Hf2ZrTi3N6 (C2/m); MS1; density of states within about 0.4 eV of the Fermi energy 0.380 states/eV per atom
BeGeN2 (Pna2_1), Be vacancy defect (Vac_Be); r²SCAN with HSE06 band edges (remark: further charges may be stable); trap level Et − Ev (2+/3+) 0.06 eV; trap depth Ec − Et (2+/3+) 4.97 eV; trap level Et − Ev (1+/2+) 0.51 eV; trap depth Ec − Et (1+/2+) 4.52 eV; trap level Et − Ev (0/1+) 0.87 eV; trap depth Ec − Et (0/1+) 4.16 eV
NiTiGe (Pnma); r2SCAN; crystallographic density Dx 7.236 g/cc; average nearest-neighbor distance ⟨dNN⟩ 2.436 Å; a 6.230 Å; lattice constant b 3.722 Å; lattice parameter c 7.093 Å; mean separation ⟨d⟩ between germanium and its 9 closest neighbors 2.520 Å; vs lab value: density = 7.11 g/cm³ (NiTiSi type, 293 K, X-ray density, X-ray diffraction), a = 6.244, b = 3.747, c = 7.147 Å (powder, experimental cell quoted from ICSD 53862, on the paper's own axes)
W5Ta6Ti (Amm2); r2SCAN; crystallographic density Dx 16.80 g/cc; energy relative to competing phases 45 meV/atom; energy of cohesion 7.73 eV per atom; DOS(EF) 0.88 per eV per atom